- NbIrZnO6 (#102): r2SCAN meta-GGA hull distance 80 meV atom⁻¹, E_coh per atom 5.32 eV/atom, D_calc 7.40 g cm⁻³, formation energy with SOC -1.769 eV/atom, atomisation energy per atom including spin-orbit effects 5.24 eV/atom
- Ta2Nb5Ru (Pbam): r2SCAN meta-GGA formation energy from the elements -0.2 eV/atom
- Ni3Ti-type Pd3Hf: HSE06+D3 formation energy from the elements -1.1 eV/atom; vs experiment: formation enthalpy = -354 kJ/mol
- orthorhombic iron disilicide, As substituting for Si, 16g site at (0.13, 0.23, 0.45), under growth conditions most favorable to the defect: r²SCAN with HSE06 band edges E_f(q = +1, EF = E_VBM) 0.23 eV
- TaCoTe2 (#156): r²SCAN+rVV10 bulk layer spacing d 6.92 Å, distance of closest approach between atoms of different layers 3.96 Å
- InRu3Sc4 (#123): DFT-LDA formation energy from the elements -0.6 eV/atom
- pyrochlore LHO (#227): r²SCAN, of the electrons alone, at long wavelengths refractive index anisotropy (Δn) 0.000, RI 2.074
- CdScAu (P-62m): PET-OMat-S (machine-learned potential) modulus of rigidity (Hill average) 32.50 GPa, VRH-averaged elastic modulus E 86.77 GPa, elastic tensor component C11 142.1 GPa, elastic tensor component C12 85.15 GPa, elastic tensor component C13 65.60 GPa, elastic tensor component C33 97.06 GPa
- ScSbO4 (Cmmm), -1% biaxial strain in the (010) plane: r2SCAN meta-GGA d_max from O to its first coordination shell 2.163 Å, perpendicular strain ε⊥ along the (010) normal 0.378 %
- TlInO3 (R-3): r²SCAN with spin–orbit coupling magnitude of the valence-band spin splitting 0.00 meV, α (VB spin splitting) 0.00 eV Å, conduction-electron spin splitting 0.00 meV, conduction-band spin-splitting coefficient α 0.00 eV Å
- LuScAu2O6 (P2/m): mBEEF atomic volume 14 A^3/atom
- 1T-Gd2CCl2: r²SCAN+rVV10 pressure derivative of the band gap -42.7 meV/GPa, theoretical volumetric deformation potential of the energy gap 1.39 eV, theoretical V(∂Eg^dir/∂V) 1.16 eV, logarithmic derivative of the magnetic moment with respect to volume 0.01, K 32.7 GPa